DFT results

Within PBE0, LiI (lithium iodide) in Fm-3m, #225 is found to have a calculated bandgap of 6.02 eV. As measured, it has a band gap of 6.4 eV.
Within DFT (r2SCAN), CsKBa2F6 in P21/m is found to have a net magnetic moment μ of 0.00 μB/atom.
LaCdAsO in P4/nmm, #129 was studied in r²SCAN with spin-orbit coupling, where its E_inv (r2SCAN, negative for inverted bands) equals 1.49 eV.
Within r²SCAN+U, Na2Cu2Mn2Cl11 in P-1, #2 is found to have a max. atomic moment of 4.26 μ_B, a net magnetization of 0.21 T, a Fermi-level spin polarization magnitude of 100 % and a ferromagnetic stabilization energy relative to the lowest competing magnetic order of -4 meV per magnetic atom.
L12 NbRu3 in Pm-3m was studied in DFT (r2SCAN), where its ρ equals 11.33 g/cc, its cohesive energy equals 6.48 eV/atom and its N(EF) equals 1.03 per eV per atom.
Within DFT-PBEsol, Ti2TlC in P63/mmc, #194 is found to have a minimum eigenvalue of the electron-phonon resistivity tensor ρe-ph at room temperature of 8.35 micro-ohm cm, an electrical resistivity anisotropy ratio (max/min) of 4.73, a phonon-limited electrical resistivity at 77 K from the Ziman formula of 1.15 micro-ohm cm, a phonon-limited temperature coefficient of resistivity α (300 K) of 0.42 % per K, a Drude transport lifetime τtr at room temperature of 34.3 fs and a plasma frequency (PBEsol) of 3.55 eV.
Cs2CrS2 in Ibam was studied in DFT-PBE, where its max. atomic moment equals 2.91 μ_B, its net magnetization equals 0.00 T and its ferromagnetic stabilization energy relative to the lowest competing magnetic order equals -123 meV per magnetic atom.
6H-silicon carbide in P63mc, #186 (ε_[0001] = +1.5%, uniaxial) was studied in DFT-PBE, where its hole effective mass mh* harmonically averaged over directions equals 0.733 mₑ. As measured, unstrained SiC (6H, P63mc) has a hole mass of 1 m_e.
Ba2CdS3 in Pnma, #62 was studied in DFT (r2SCAN), where its formation energy per atom equals -1.91 eV/atom.
Cs4MgGe3Cl12 in R3m, #160 was studied in r²SCAN+rVV10, where its ρ equals 3.44 g/cc, its energy relative to competing phases equals 19 meV atom⁻¹ and its cohesive energy equals 3.41 eV/atom.
HgZn2S3 in P3m1, #156 was studied in hybrid DFT (HSE06), where its calculated lowest direct band-gap energy E_dir equals 1.802 eV.
Within hybrid DFT (HSE06), Ba2TaSbO6 in R3, #146 is found to have a calculated bandgap of 3.66 eV.